- Co3F12K4 [C2/m]: r2SCAN+U energy above the ground-state hull 4 meV per atom, density 3.60 g/cm³
- Mn2GaO4 [P4122]: r2SCAN+U energy above the ground-state hull 20 meV per atom, density 5.25 g/cm³
- Al2CaO16Si6 [P1]: r2SCAN energy above the ground-state hull 43 meV per atom, E_coh 6.40 eV atom⁻¹, density 2.45 g/cm³
- spinel Co3Se4: r2SCAN energy above the ground-state hull 0.0 meV per atom, E_coh 3.81 eV atom⁻¹, density 6.58 g/cm³; vs experimental value: density 6.166 g/cm³ (bornhardtite, calculated from X-ray cell)
- Ac3HfK3S8 [R-3m]: r2SCAN+rVV10 energy above the ground-state hull 55 meV per atom, E_coh 5.13 eV atom⁻¹, density 4.43 g/cm³, DFT+SOC formation energy -2.086 eV atom⁻¹
- Cs5AlH8 [I-4]: r2SCAN+rVV10 energy above the ground-state hull 107 meV per atom, E_coh 2.10 eV atom⁻¹, density 2.93 g/cm³
- F8NiSr2 [C2/m]: r2SCAN+U energy above the ground-state hull 52 meV per atom, density 4.01 g/cm³
- Rb2Pm2PaS6 [C2/m]: r2SCAN+rVV10 (remark: 4f levels left out) energy above the ground-state hull 17 meV per atom, density 4.33 g/cm³, μ_net without 4f moments 1 μB per formula unit, DFT+SOC formation energy -2.057 eV atom⁻¹
- Cs3ScPo3 [C2/m]: r2SCAN+rVV10 energy above the ground-state hull 0.0 meV per atom, E_coh 3.17 eV atom⁻¹, density 4.94 g/cm³, DFT+SOC formation energy -1.109 eV atom⁻¹
- C8H6Br2O2 [P21/c]: r2SCAN+rVV10 energy above the ground-state hull 226 meV per atom, E_coh 4.92 eV atom⁻¹, density 2.28 g/cm³
- PtSbTm [F-43m]: r2SCAN (remark: 4f levels left out) energy above the ground-state hull 0.0 meV per atom, density 11.69 g/cm³, DFT+SOC formation energy -1.360 eV atom⁻¹
- O6PbV2 [Pnma]: r2SCAN energy above the ground-state hull 11 meV per atom, E_coh 5.54 eV atom⁻¹, density 5.89 g/cm³, DFT+SOC formation energy -2.253 eV atom⁻¹; vs experimental value: density 5.88 g/cm³, formation enthalpy -2.121 eV/atom (room-temperature solution calorimetry)
- Ba4ClGe3NaS10 [P63]: r2SCAN+rVV10 energy above the ground-state hull 18 meV per atom, E_coh 4.42 eV atom⁻¹, density 3.76 g/cm³; vs experimental value: density 3.823 g/cm³ (hexagonal, calculated from X-ray cell)
- AsF3GaH2O4Rb [C2/c]: r2SCAN energy above the ground-state hull 0.0 meV per atom, E_coh 4.08 eV atom⁻¹, density 3.66 g/cm³
- BiFMoO4 [C2/m]: r2SCAN energy above the ground-state hull 14 meV per atom, E_coh 4.92 eV atom⁻¹, density 5.21 g/cm³, DFT+SOC formation energy -1.955 eV atom⁻¹
- C11H8AgN5O3 [P-1]: r2SCAN+rVV10 energy above the ground-state hull 411 meV per atom, E_coh 4.97 eV atom⁻¹, density 2.19 g/cm³